DFT results

Crystal, Symmetry, Case, Theory, Result, experiment
As₂CuPd₇, I4/mmm, -, r²SCAN, real part of the dielectric function at 633 nm -4.2; ε″(633 nm) 16, -
wurtzite-stannite Cu2ZnGeS4, Pmn21, -, r²SCAN, Cu-projected ⟨ω_ph⟩ 121 cm^-1; Zn-projected ⟨ω_ph⟩ 144 cm^-1; Ge-projected ⟨ω_ph⟩ 204 cm^-1; S-projected ⟨ω_ph⟩ 278 cm^-1, -
Se₄SnZr, Imm2, -, r2SCAN + SOC, "bandgap (r2SCAN, SOC included) 0.44 eV", -
HfInMg, P6₃/mmc, -, r²SCAN, Hf 5d orbital occupancy per atom 3.2; occupied Hf 5d band centre relative to E_F -1.88 eV; In 5s orbital occupancy per atom 1.3; occupied In 5s band centre relative to E_F -6.42 eV; In 5p orbital occupancy per atom 3.0; occupied In 5p band centre relative to E_F -2.72 eV, -
AsCuIn₂Te₂, I4̄m2, -, HSE06, calculated minimum direct energy gap 0.63 eV, -
LaMg3Si2, C2/m, -, r²SCAN, "free-carrier plasma frequency 2.09 eV; Fermi-surface rms average of v_F 3.80 ×10⁵ m/s; ρλ 45.5 ×10⁻¹⁶ Ω m²; plasma frequency along the direction where it is lowest 1.34 eV; ω_p,max 2.43 eV; product of resistivity and electron mean free path along the most favourable axis 35.2 ×10⁻¹⁶ Ω m²", -
Au(111)–1L-h-BN interface, -, -, r2SCAN+rVV10, unrelaxed work of separation W_sep 0.437 J/m^2; height of the monolayer above the substrate surface 3.321 Å; WF of the contact 5.290 eV; vacuum level change (sheet-covered minus bare surface) -0.725 eV, -
La4Pd2In5, P2/m, -, r²SCAN, average Bader charge of La 1.37 e; average Bader charge of Pd -1.17 e; average Bader charge of In -0.63 e, -
YIn deposited on O-terminated diamond(001), -, -, r²SCAN, areal energy density of the interface -7.10 J/m^2, -
Al₅As₄Sb, R3m, -, GW (G0W0@PBE), calculated band gap 1.27 eV, -
NbSBr3, C2/c, -, r2SCAN + SOC, "bandgap (r2SCAN, SOC included) 1.08 eV", -
SiO₂(100) (P4₁2₁2)/LaSeF(101̄0) interface, -, -, r2SCAN+rVV10 with HSE06 band edges, VBO (SiO₂ − LaSeF) -4.36 eV; CBO (SiO₂ − LaSeF) 0.75 eV, -
barium manganite, P6₃mc, cell and ions relaxed in r2SCAN+U, CAM-B3LYP, calculated band gap 7.04 eV, -
CdPb4S5, I4/mmm, +1% uniaxial strain along [100], PET-OMAD-S (machine-learned potential), average volume per atom 24.8 Å3/atom, -
CoN₄Sc₂V, C2/m, -, r²SCAN, density ρ 4.64 g/cm^3; energy above the convex hull of competing phases 198 meV atom⁻¹; cohesive energy E_c 5.81 eV per atom; electronic density of states at the Fermi level N(E_F) 0.02 per eV per atom, -
ScIn3Se6, R3, -, r²SCAN, bulk modulus 68 GPa, -
As₃La₄Sb, Pmmm, -, r2SCAN+rVV10, stiffness coefficient c44 29.0 GPa; stiffness coefficient c55 68.3 GPa; stiffness coefficient c66 29.1 GPa, -
Cd₃Hg₂Te₅, Imm2, -, r²SCAN, "lowest optical-branch frequency at the BZ center (negative for an imaginary mode) 18.91 cm^-1; lattice thermal conductivity (κ_xx + κ_yy + κ_zz)/3 at room temperature 1.184 W/m·K; mean phonon thermal conductivity κ_ph at room temperature, excluding phonon-isotope scattering 1.188 W/m·K", -
ClIS₂Sc₂, Pmm2, -, r2SCAN+rVV10, energy above hull (E_hull) 9 meV atom⁻¹; cohesive energy E_c 5.00 eV per atom; density ρ 3.35 g/cm^3; formation energy E_f calculated with spin–orbit coupling (SOC) -2.101 eV per atom, -
CoAsS, Pca21, -, r²SCAN, formation energy per atom -0.47 eV per atom, -
C₄H₄Br₂, P1̄, -, HSE06+D3, electron effective mass m* 1.40 m0, -
ErISe, Pmmn, -, r2SCAN+rVV10, bulk modulus 22 GPa, -
magnesium aluminate, R3m, -, r²SCAN, average volume per atom 9.4 Å3/atom, MgAl2O4 (Fd-3m): volume 9.42 Å³/atom (diffraction)
Ca₂Se₄Zr, Pbam, -, r2SCAN+rVV10, "√⟨u_a²⟩ of Se at 298 K 0.098 Å; RMS atomic displacement (Se, b axis, 298 K) 0.103 Å; u_rms of Se along c at 298 K 0.094 Å", -